First-principles data

forsterite (Mg<sub>2</sub>SiO<sub>4</sub>) by r2SCAN+rVV10 => cell volume per atom 10.2 Å3/atom [measured: volume = 10.34 Å³/atom (296 K, diffraction)]